Simulation summary

Within r2SCAN+rVV10 shifted to the HSE06 gap, CsPdRbSe₂ (Imm2) is found to have a computed absorption onset energy minus bandgap of 0.74 eV, a direct absorption edge (α = 10 μm⁻¹) of 2.96 eV, a direct optical absorption coefficient α at λ = 589 nm of 0.00 per μm and an ideal solar cell efficiency for a 0.5 μm thick absorber with direct absorption only of 7.8 %. Within r²SCAN, Al₃Mg₃PtSn₂ (P6̄2m) is found to have a number of electrons in occupied 5d states per Pt atom of 9.1, an occupied Pt 5d band center relative to the Fermi level of -4.48 eV, a number of electrons in occupied 3p states per Al atom of 2.4, an occupied Al 3p band center relative to the Fermi level of -3.98 eV, a number of electrons in occupied 5s states per Sn atom of 1.5 and an occupied Sn 5s band center relative to the Fermi level of -7.77 eV. Within r2SCAN with HSE06 band edges, a Gd dopant on a Ta site (GdTa) in B-tantalum(V) oxide (C2/c) (remark: further charges may be stable; 4f levels left out) is found to have a (−/2−) level's depth below the conduction band minimum of 3.51 eV. Within r2SCAN+U, CsNpO₆W (Imma) is found to have an energy above the hull (EAH) of 42 meV/atom and a density of 6.87 g/cm^3. 1L tungsten diselenide contacted by indium(001) was studied in r2SCAN+rVV10 with HSE06 band edges (remark: this method failed a lab check: a barrier's change between two contacts, against spectra), where its n-SBH equals 0.665 eV and its p-SBH equals 1.085 eV. BCu₃O₅ (P2₁/c) was studied in PBEsol+U, where its total (electronic + ionic) dielectric constant equals 13.7. Within HSE06, the Be–Sn complex (BeIn–SnIn) in cubic indium(III) phosphide (F4̄3m) is found to have a binding energy E_b (Be_In′ + Sn_In• -> (Be_In-Sn_In)×, energy cost of separating the pair) of 0.28 eV. Within r²SCAN, Zr2Ni2Zn3 (C2/m) is found to have a heat of formation of -0.42 eV/atom. KMo3S3 (P63/m) was studied in r²SCAN, where its magnitude of e²qQ/h at the Mo site equals 3.60 MHz, its highest-frequency Mo NQR line equals 0.985 MHz, its principal component of the electric field gradient at the sulfur site equals -2.86 ×10²¹ V/m², its magnitude of e²qQ/h at the S site equals 4.79 MHz and its highest-frequency S NQR line equals 2.40 MHz. Within r2SCAN+D3(BJ)-ATM, a Cl dopant on a S site (ClS) in CaCu₂GeS₄ (I4̄2m) (substituted fraction x = 1/16) is found to have a net spin magnetisation per cell of 1 μ_B and a largest single-site spin moment (m_max) of 0.176 μ_B. Within r2SCAN+U, AmFeKO₆Sr (F4̄3m) is found to have an average Bader charge of K of 0.84 e, an average Bader charge of Sr of 1.66 e, an average Bader charge of Fe of 1.96 e, an average Bader charge of Am of 2.46 e and an average Bader charge of O of -1.15 e. Within r²SCAN, BaCr₂S₃ (Cmcm) is found to have a Fermi-level density of states of 0.21 per eV per atom. Within LAK, La₄OSn₂ (I4/mmm) is found to have a computed energy gap of 0.00 eV. Hg₂K₃ (Immm) was studied in r²SCAN, where its heat of formation equals -0.19 eV/atom. A N dopant on an O site (NO) in C₄H₄CaO₆ (calcium tartrate) (C2/c) (8f site at (0.05, 0.34, 0.99), in equilibrium with the host's decomposition products) was studied in r2SCAN+rVV10 with HSE06 band edges, where its formation energy ΔE_f with the Fermi level at the center of the bandgap equals 2.42 eV. Rb3CaHg2F9 (P-3m1) was studied in r²SCAN, where its E_g (r2SCAN, no SOC) equals 2.69 eV. An As dopant on a Ge site (AsGe) in Ge₂S₄Si (P2₁/c) (4e site, x = 0.03, y = 0.17, z = 0.28, in the growth limit that most favours the defect) was studied in r2SCAN+rVV10 with HSE06 band edges (remark: further charges may be stable), where its formation energy in the +1 charge state with the Fermi level at the valence band maximum equals -0.41 eV, its formation energy in the 0 charge state with the Fermi level at the valence band maximum equals 1.25 eV and its formation energy in the -1 charge state with the Fermi level at the valence band maximum equals 2.81 eV. GdC₂ (gadolinium dicarbide) (I4/mmm) was studied in r2SCANh (remark: in its own antiferromagnetic order), where its magnetic moment equals 0.00 μB per atom. A Pm dopant on a Cu site (PmCu) in BCuSe₂ (Pna2₁) was studied in r2SCAN with HSE06 band edges, where its ZPL energy for electron capture by the +2 charge state equals 1.44 eV, its relaxation energy for electron capture in charge state +2 equals 0.42 eV, its mean phonon energy ħω for electron capture at q = +2 equals 13 meV, its Huang–Rhys factor S (lower bound, electron capture, q = +2) equals 31.5, its classical ΔE_b for nonradiative electron capture at charge +2 equals 0.61 eV and its emission peak energy for radiative electron capture in charge state +2 equals 1.02 eV. Within r2SCAN+rVV10, VSe2 (P63/mmc) (no spin) is found to have a heat of formation of -0.80 eV/atom. Co (cobalt) (Im3̄m) was studied in PBEsol+DMFT, where its computed energy gap equals 0.00 eV. In experiments on Co (P63/mmc), the band gap is 0 eV (a metal, no gap). Within r²SCAN, La5ZnSn2 (I4/mcm) is found to have an average Bader charge of La of 0.98 e, an average Bader charge of Zn of -1.60 e and an average Bader charge of Sn of -1.65 e. Within LAK, KLa₂O₆Ru (C2/m) (remark: not the ground state; doubtful: it includes the strain energy of another functional's geometry) is found to have a heat of formation of -2.65 eV/atom. Within r2SCAN+rVV10, a (1 0 0)-oriented Sb₄Sc₅Te surface (I4/m) (terminated by half a plane of ScTe, with ScSb beneath) is found to have an isotropic surface stress f (tensile positive) of 0.9 N/m.